{"compound": "rock-salt ScS", "space_group": "Fm-3m", "method": "PBEsol", "coefficient of linear expansion at 300 K averaged over the three principal axes [10⁻⁶/K]": 12.19, "Grüneisen constant γ at 300 K": 1.837, "heat capacity at constant pressure (300 K) [J/(mol K)]": 46.34, "entropy at 298.15 K [J/(mol K)]": 53.08}
{"compound": "tetragonal ZrPd2", "space_group": "I4/mmm", "method": "PBEsol", "entropy at 298.15 K [J/(mol K)]": 115.77}
{"compound": "LiI", "space_group": "Fm-3m", "method": "PBEsol", "coefficient of linear expansion at 300 K averaged over the three principal axes [10⁻⁶/K]": 45.73, "Grüneisen constant γ at 300 K": 2.023, "heat capacity at constant pressure (300 K) [J/(mol K)]": 51.78, "entropy at 298.15 K [J/(mol K)]": 82.82, "experiment": "linear thermal expansion coefficient = 56 10⁻⁶/K (rocksalt), Grüneisen parameter = 2.26 (rock salt, single crystal, 295 K, thermodynamic), heat capacity = 51 J/(mol K) (298.15 K, evaluated compilation), standard entropy = 85.77 J/(mol K) (298.15 K)"}
{"compound": "rhombohedral InBNP", "space_group": "R3m", "method": "PBEsol", "lowest q = 0 optical phonon frequency ν_opt (minus sign if imaginary) [cm^-1]": 140.0, "coefficient of linear expansion at 300 K averaged over the three principal axes [10⁻⁶/K]": 4.585, "basal-plane linear expansion coefficient α⊥ at 300 K [10⁻⁶/K]": 5.288, "c-axis coefficient of thermal expansion (CTE) at 300 K [10⁻⁶/K]": 3.178, "Grüneisen constant γ at 300 K": 0.871, "heat capacity at constant pressure (300 K) [J/(mol K)]": 70.60}